According to r2SCAN+rVV10 with HSE06 band edges, the ceria(111)/barium hydride iodide (001) heterojunction has a VBO (CeO₂ − BaHI) of -1.37 eV and a CBO (CeO₂ − BaHI) of -1.39 eV. At the r2SCAN+rVV10 level, MoHS [P21/m] shows a H quadrupolar coupling constant C_Q (absolute value) of 0.027 MHz, a max. NQR freq. (H) of 0.026 MHz, an electric field gradient V_zz at S of -3.52 ×10²¹ V/m², a S quadrupolar asymmetry parameter η_Q of 0.08, a S quadrupolar coupling constant C_Q (absolute value) of 5.91 MHz and a max. NQR freq. (S) of 2.96 MHz. According to r2SCAN, Sr₂Zn₄Ga₃Ge [P4̄m2] has an enthalpy of formation of -0.39 eV/atom. At the r2SCAN+SOC level, Cu₄In₃Bi [C2/m] (remark: doubtful: it includes the strain energy of another functional's geometry) shows an energy relative to the ordered Pmm2 structure of 5.636 meV atom⁻¹. At the r2SCAN level, Na₂La₄Ta₂S₁₁O [P1] (at 6 gigapascals) shows a low-frequency dielectric constant of 23.3. According to PBEsol+DMFT, VMoS2Se2 [C2/m] has a largest persistent d-electron local moment in the paramagnet of 0.283 μB, a largest unscreened (instantaneous) d-shell local moment of 1.867 μB and a m*/m_band of 1.248. According to r2SCAN, Ag₃(PO₄)₂ [P1] has an elastic modulus c11 of 87.3 GPa, an elastic modulus c12 of 32.4 GPa, an elastic modulus c13 of 38.7 GPa, an elastic modulus c22 of 65.8 GPa, an elastic modulus c23 of 35.7 GPa and an elastic modulus c33 of 73.7 GPa. In experiments on LiCoO2 (R-3m), the volume is 8.04 Å³/atom (298 K, diffraction). According to r2SCAN+U, spinel-like LiCoO₂ has an atomic volume of 7.9 Å3/atom. According to r2SCAN, Ti₆MoPd [I4/mmm] has a modulus of rigidity (G) of 48.9 GPa, an E of 131 GPa, a negative ratio of transverse to axial strain of 0.34, a ρ of 6.19 g cm⁻³, a bulk modulus of elasticity of 131 GPa and a universal anisotropy of 0.46. Measurements on InPS4 (I-4) find a C11 of 43.68 GPa (Brillouin scattering), a C12 of 9.02 GPa (Brillouin scattering), a C13 of 26.6 GPa (Brillouin scattering), a C33 of 40.7 GPa (Brillouin scattering), a C44 of 22.8 GPa (Brillouin scattering) and a C66 of 13.92 GPa (Brillouin scattering). At the r2SCAN level, InPS4 [I-4] shows an elastic modulus c11 of 38.0 GPa, an elastic modulus c12 of 5.1 GPa, an elastic modulus c13 of 20.6 GPa, an elastic modulus c33 of 35.1 GPa, an elastic modulus c44 of 20.3 GPa and an elastic modulus c66 of 12.6 GPa. According to r2SCAN, La₂SnO₂S₃ [Pnma] has an a-axis CTE at 300 K of 10.4 ppm/°C, an α_b (300 K) of 17.6 ppm/°C and a c-axis CTE at 300 K of 11.4 ppm/°C. At the r2SCAN with independent particles and HSE06's gap, at long wavelengths level, Ba₃Cu₂O₆ [Cmmm] shows a Δn(ω→0) in the IPA of 0.582 and a static refractive index in the independent-particle approximation of 2.29. According to r2SCAN, La3Pd2Si2N3 [I4/mmm] has a volume-normalized absorption cross section of a small nanosphere in water (400–700 nm) of 15 μm²/μm³ and a volume-normalized absorption cross section of a small nanosphere in water (700–1350 nm) of 16 μm²/μm³. At the r2SCAN level, CsAsOF₄ [P2₁/c] shows a low-frequency dielectric constant of 5.2. At the HSE06 level, interstitial Cu in Cu₂SiS₃ [Cmc2₁] shows a (1-/1+) charge transition level above the VBM of 1.58 eV and a (1-/1+) charge transition level below the CBM of 0.88 eV. At the optB86b-vdW level, Ti₃Pd₅ [P4/mmm] (remark: doubtful: it includes the strain energy of another functional's geometry) shows an enthalpy of formation of -0.62 eV/atom. At the r2SCAN level, Na2PaTi2S6 [C2/m] shows an absolute local spin moment on Pa including SOC of 0.41 μB and an absolute local spin moment on Ti including SOC of 0.92 μB. According to r2SCAN, theta-CuAl₂ [I4/mcm] has a percentage change in lattice constant a for a volume change of 1% of 0.33 and a % change in c per 1% change in cell volume of 0.35. According to r2SCAN+U, Pt2CrTiO6 [Pm] has a ρ of 8.94 g cm⁻³, an energy relative to competing phases of 45 meV atom⁻¹ and an electronic density of states at the Fermi level N(E_F) of 0.11 per eV per atom. According to r2SCAN+U, CoMnCrO₄ [Imma] has a number of 2p electrons per oxygen atom in filled states of 5.1 and a centre of gravity of the occupied O 2p states with respect to the top of the valence band of -3.94 eV. According to r2SCAN, Ba₂ScF₈ [C2/m] has an E above hull of 111 meV atom⁻¹, a cohesive energy E_c of 5.15 eV/atom and a ρ of 4.72 g cm⁻³. According to HSE06, the (10-10) surface of In2Se [P-3m1] (10.5 Å film) has a DOS within ~0.2 eV of E_F of 0.151 states/eV per atom. At the r2SCAN level, ZnCN₂ [I4̄2d] shows a √⟨u_c²⟩ of Zn at 298 K of 0.088 Å, a u_rms of Zn perpendicular to c at 298 K of 0.109 Å, a √⟨u_c²⟩ of C at 298 K of 0.085 Å, a u_rms of C perpendicular to c at 298 K of 0.107 Å, a √⟨u_c²⟩ of N at 298 K of 0.091 Å and a u_rms of N perpendicular to c at 298 K of 0.126 Å. At the EAM (force field) level, Co₄Ni₅Pt [Amm2] ([100]–[001] shear strain: +5.4%) shows an E_strain of 10.96 meV atom⁻¹ and a shearing stress (τ) of 5.810 GPa.